DFT results

TbBa₂SbO₆ [Fm-3m] by r2SCAN → bulk modulus 145 GPa
zinc-blende BeS [F-43m], -1.5% uniaxial strain along [111] by GW (G0W0 from PBE) → computed band gap 4.28 eV; vs experiment: unstrained BeS (F-43m): band gap 5.5 eV
rhombohedral lanthanum gallium oxide [R-3c] by HSE06 → volume 11.8 Å³/atom; vs experiment: volume 11.91 Å³/atom (diffraction)
TiSiC₂ [R3m], -1% biaxial strain in the (0001) plane by PET-MAD-S 1.6+D3(BJ) (machine-learned potential) → lowest optical phonon at the zone centre (negative if imaginary) 192.1 cm⁻¹, mean lattice thermal conductivity at 300 K 166.6 W/(m K), lattice thermal conductivity across the c axis at 300 K 189.1 W/(m K), lattice thermal conductivity along the c axis at 300 K 121.8 W/(m K), mean lattice thermal conductivity at 300 K with a single isotope of each element 192.5 W/(m K)
beryllium [P6₃/mmc], at 2.5 GPa by r2SCAN → lowest optical phonon at the zone centre (negative if imaginary) 480.3 cm⁻¹, resistivity from phonons at 300 K (along c) 3.693 μΩ cm, electron-phonon coupling constant λ 0.161; vs experiment: Be (P63/mmc) at ambient pressure: electron–phonon coupling constant 0.24 (recommended thermodynamic lambda); Be (hexagonal, P63/mmc) at ambient pressure: resistivity 3.58 μΩ cm (single crystal, along c, 273 K)
SiGe [P-6m2], +2.4% biaxial strain in the (0001) plane by LDA → energy relative to the unstrained cell 15.18 meV/atom, mean in-plane stress, positive in tension 4.702 GPa
copper indium selenide (CuIn₅Se₈) [F-43m] by r2SCAN → net moment 0.00 μB/atom
thorium rhodium silicide (ThRh₂Si₂) [I4/mmm] by r2SCAN → width of the hyperbolic range of photon energy 0.00 eV, chroma C* 3, lightness L* 74, redness a* 2, yellowness b* 2, least plasma energy over polarisations 3.54 eV
nickel mercury indium sulfide (Ni₃HgInS₂) [R-3m] by PBEsol → resistivity at 300 K of a square wire 8 nm wide 36.8 μΩ cm
MgSiO2(OH)2 [Pm] by r²SCAN0 → computed least direct gap 8.51 eV, density 3.46 g/cm³, energy above competing phases 145 meV/atom; vs experiment: MgSiO2(OH)2 (phase H, Pnnm): density 3.466 g/cm³
Sr₃Hg₃Bi₄ intermetallic [I-43d] by r²SCAN+rVV10 → energy of formation -0.65 eV/atom
In₃Mg₂Sb₄Cl [I-4m2] by HSE06 → volume 32.6 Å³/atom
sodium magnesium arsenide (NaMgAs) [P4/nmm], -2% biaxial strain in the (001) plane by PBEsol → lowest optical phonon at the zone centre (negative if imaginary) 96.63 cm⁻¹, mean lattice thermal conductivity at 300 K 3.382 W/(m K), lattice thermal conductivity across the c axis at 300 K 4.080 W/(m K), lattice thermal conductivity along the c axis at 300 K 1.984 W/(m K), mean lattice thermal conductivity at 300 K with a single isotope of each element 3.451 W/(m K)
B11 TiAu [P4/nmm] by r2SCAN → volume 16.8 Å³/atom; vs experiment: TiAu (Pm-3m): volume 17.23 Å³/atom (diffraction)
barium ruthenium antimonide (BaRu₂Sb₂) [I4/mmm], compare: mixture by RPBE → band gap in RPBE 0.00 eV
FeCoIr2 [P2/m] by r2SCAN → energy of formation -0.06 eV/atom
rock-salt cadmium monoxide, (0 0 1) slab, 11.8 Å film by HSE06 → computed band gap 0.98 eV; vs experiment: bulk CdO (Fm-3m): band gap 0.8 eV
α-MnSe [Fm-3m] by r2SCAN → computed band gap 1.51 eV; vs experiment: band gap 2.5 eV (NaCl type)
thallium antimonide [Fm-3m] by PBEsol → energy of formation 0.17 eV/atom
Laves phase Bi₂Rb by PET-OMAD-S (machine-learned potential) → bulk modulus 30 GPa
lithium manganese oxide (Li₃Mn₄O₈) [P2] by r²SCAN+U → largest atomic moment 3.37 μB, magnetisation 1.24 T, size of the spin polarisation at Fermi level 100 %, lead of parallel spins over the best other order 5.9 meV per magnetic atom
VTl₂O₂F₃ [Cm] by r2SCAN → volume 18.8 Å³/atom
yttrium scandium bromide (YScBr₆) [R3] by r²SCAN+D4 → density 3.87 g/cm³, energy above competing phases 4 meV/atom
Al₄As₃N [P-43m] by PBEsol → shear modulus (Hill average) 45.82 GPa, Young's modulus (Hill average) 117.6 GPa, highest zone-centre vibration of the computed cell 494.3 cm⁻¹, energy of mixing from AlAs and AlN in the F-43m structure 220.9 meV/atom, Poisson's ratio (Hill average) 0.283, Vickers hardness (empirical estimate) 6.918 GPa